First-principles data

Formula; Space group; Case; Theory; Remark; Result; lab value
Ba2PbSn3O9; #123; pressure: 2.5 GPa; PBE; -; mean electron mass 0.20 electron masses; -
Cs2Na4Te3; #139; -; r2SCAN; -; net moment 0.00 μB per atom; -
(101) tetragonal diplatinum silicide surface; -; -; r2SCAN+rVV10; -; surface energy 1.72 J/m²; -
Ho2Cu2GaSi; #156; -; a learned potential, on a structure that the potential relaxed and DFT didn't; -; "volume by a learned potential, on a structure that it relaxed and DFT didn't 18.40 Å³ per atom; formation energy by a learned potential, on a structure that it relaxed and DFT didn't -0.588 eV per atom; energy above rivals by a learned potential, on a structure that it relaxed and DFT didn't 29 meV per atom"; -
WNiBe; Cmcm; -; r2SCAN; -; energy of formation -0.20 eV per atom; -
rhodium(III) sulfide; #148; -; r2SCAN; -; "density 5.77 g/cm³; cohesive energy 4.50 eV/atom"; Rh2S3 (Pbcn): density 6.4 g/cm³ (298 K), cohesive energy 4.61 eV per atom
TiTaB2; #123; same cell size and shape as TiTaC2; PBEsol; -; resistivity at 300 K 4.5 μΩ cm; -
MnCuP; #189; -; PBE; -; net moment 0.00 μB per atom; -
ThPtSi; #109; -; rev-vdW-DF2; -; calculated band gap 0.00 eV; -
LaSeBr; #166; -; HSEsol; -; volume 33.6 Å³ per atom; -
Ba2SrTeO6; #12; -; HSEsol; -; net moment 0.00 μB per atom; -
ilmenite sodium antimonate; #148; -; r2SCAN+rVV10; -; "density 5.01 g/cm³; energy above competing phases -75 meV/atom; cohesive energy 4.33 eV/atom"; density 4.82 g/cm³ (brizziite, specific gravity)
ordered In0.5Al0.5N; #156; -; LDA; doubtful; static permittivity 10.4; -
lanthanum lutetium oxide; #161; -; an estimate of Ce³⁺'s light (PBEsol ΔSCF and a learned potential's force constants, scaled to measurement); -; estimated energy of Ce³⁺'s 5d-4f emission 3.02 eV; -
Fe5Ni4Ge4; #215; -; r2SCAN; -; volume 13.5 Å³ per atom; -
Si: the Si(001) surface with 1 Cl, 1 Ge and 3 H added, structure c76851; -; -; PBEsol; -; energy from the start -0.66 eV; -
TiV2CN2; #187; same cell size and shape as TiW2CN2; PBE; -; net moment 0.27 μB per atom; -
Ba2Sr2Mo3O10; I4/mmm; (001) surface; r2SCAN+rVV10; -; work function 1.76 eV; -
CSi3; #156; -; PBE; -; calculated band gap 0.00 eV; -
LiSrPo3; #129; -; r2SCAN+rVV10; -; "least plasma energy over polarisations 0.09 eV; share of sunlight that a flat surface absorbs 39 %; plasmonic quality −ε1/ε2 at 555 nm 3.13; reflectance at 555 nm 69 %; transmittance of daylight through a film 10 nm thick 89 %; contrast of the reflectance between polarisations at 555 nm 69 points"; -
BaCrCl4; I41/a; -; PBE; -; net moment 0.00 μB per atom; -
B2 ruthenium aluminide; -; pressure: 2.5 GPa; PBE; without LO-TO splitting; top optical phonon 317 cm⁻¹; -
zinc-blende boron phosphide; #216; -1.5% uniaxial deformation along [110]; MS2; -; calculated band gap 1.51 eV; unstrained BP (zinc blende, F-43m): band gap 2.0 eV
B2 ZrRu; #221; -3% (001) biaxial strain; PBEsol; -; resistivity at 300 K 6.8 μΩ cm; -
MgNi3Co2O8; R-3m; -; r2SCAN; -; energy of formation -1.46 eV per atom; -
Mn3Se4; #2; -; r2SCAN; -; "density 5.38 g/cm³; cohesive energy 3.63 eV/atom; states at Fermi level 0.111 per eV per atom"; -
lithium orthoniobate; #13; -; r2SCAN; the crystal is unstable; "reduction limit against Li 1.02 V; width of the voltage window against Li 2.48 V"; -
LiI; Fm-3m; -; PBE; -; calculated band gap 4.37 eV; band gap 6.1 eV (NaCl structure)
PdHgSn; #216; -; r2SCAN; -; bulk modulus 75 GPa; -
magnesium alanate; #164; -; vdW-DF-cx; -; step in the vacuum level across a free layer 0.00 eV; -
ScInGaN3; P3m1; -; PBEsol; -; "lowest optical phonon at the zone centre (negative if imaginary) 110.2 cm⁻¹; mean electronic relative permittivity 9.458; long-wavelength refractive index (mean over directions) 3.075"; -
LiMgGa; #156; -; PBEsol; -; net moment 0.00 μB per atom; -